Crystal  Space group  Case  Functional  Remark  Result  experiment
TiO2(B)  -  (0 0 1) surface, O termination above O and Ti2O, from the bulk band edges  HSE  -  E_vac − E_VBM 8.20 eV  TiO2 (P42/mnm): surface ionisation energy 7.57 eV (single crystal, (001) face, UPS work function plus XPS valence-band edge)
EuAuAs  P63/mmc, hexagonal  germanium at the arsenic position (GeAs), substitution level 1/8  GGA-PBEsol  doubtful  electronic density of states near the Fermi level (within about 0.4 eV) 2.550 states/eV per atom  -
Y3Se2S  Immm, orthorhombic  -  r²SCAN  -  bulk resistivity times mean free path along the axis where the product is largest 26.9 ×10⁻¹⁶ Ω m²  -
RbCaCl3  R-3c  -  r2SCAN+rVV10  -  mean atomic volume 29.7 Å^3/atom  -
BiInSe3  Cmc21  electrons  r2SCAN+SOC  The undoped crystal's own electrons and holes change the coefficient by 10 μV/K or more up to 10¹⁸ per cm³ at 900 K, and the second set's often at heavier doping and lower temperature too. Those values hang on the gap, and on giving electrons and holes the same relaxation time. r2SCAN usually makes a gap too narrow. HSE06 gives these bands a gap of 1.15 eV  maximum power factor per unit relaxation time (PF/τ) for Seebeck magnitudes ≥ 100 μV/K at 300 K 2.7 ×10¹⁰ W/(m K² s); maximum power factor per unit relaxation time (PF/τ) for Seebeck magnitudes ≥ 100 μV/K at 600 K 20 ×10¹⁰ W/(m K² s)  -
ScGaSi  C2/m, monoclinic  -  r²SCAN  -  second-order elastic constant C44 73.6 GPa; second-order elastic constant C55 66.5 GPa; second-order elastic constant C66 49.2 GPa; second-order elastic constant C15 -10.2 GPa; second-order elastic constant C25 -10.6 GPa; second-order elastic constant C35 -8.2 GPa  -
SrMgAg5  I-4m2, tetragonal  +0.75% [001] uniaxial strain  r²SCAN  -  lowest zone-center optical phonon frequency (negative if imaginary) 64.19 cm-1  -
TiPd2Sn  P4/mmm, tetragonal  -  PET-OMAD-S (machine-learned potential)  -  mean atomic volume 16.6 Å^3/atom  -
Ca2MgPt2Al3  Cm, monoclinic  -  r²SCAN  -  bulk resistivity times mean free path along the axis where the product is largest 28.2 ×10⁻¹⁶ Ω m²  -
Al6N2P3As  Cm, monoclinic  -  HSE  -  computed maximum bandgap in the neighbourhood of the Fermi energy 1.357 eV; computed E_LUMO − E_HOMO 1.357 eV  -
pyrochlore Ho2Sn2O7  -  -  r²SCAN  4f levels left out  computed lowest direct bandgap 3.59 eV  -
Ra4GdMn3O12  R-3m, rhombohedral  -  r2SCAN+U  -  Gd atomic magnetic moment μ(Gd) 6.79 Bohr magnetons  -
AlICl6  P21  Al vacancy  r2SCAN+rVV10 with HSE06 band edges  -  ZPL (e⁻ capture at q = 0) 2.12 eV; structural relaxation energy after a defect of charge 0 captures an electron 0.27 eV; mean phonon energy ħω for electron capture at q = 0 30 meV; lower-bound estimate of the Huang–Rhys parameter S for electron trapping in charge state 0 8.8; classical NMP barrier (e⁻ capture, initial charge state 0) 3.22 eV; emission peak energy for radiative electron capture in charge state 0 1.86 eV  -
BaMoO4  I41/amd, tetragonal  -  r2SCAN shifted to the HSE06 gap  -  direct absorption onset at α = 1 μm⁻¹ 5.55 eV; computed absorption onset energy minus bandgap 0.13 eV; direct absorption onset at α = 10 μm⁻¹ 5.90 eV; direct absorption coefficient at 589 nm 0.00 per μm; theoretical maximum power conversion efficiency of a 0.5 μm thick solar cell from direct absorption 0.0 %  -
AgGeBO4  I-4, tetragonal  -  r2SCAN shifted to the HSE06 gap  -  ordinary refractive index at 589 nm 1.80; refractive index for 589 nm light polarised parallel to the c-axis 1.77  -
In2Rh2O7  Fd-3m  -  r²SCAN  -  J_s 0.19 T; spin polarization P at the Fermi energy -100 %  -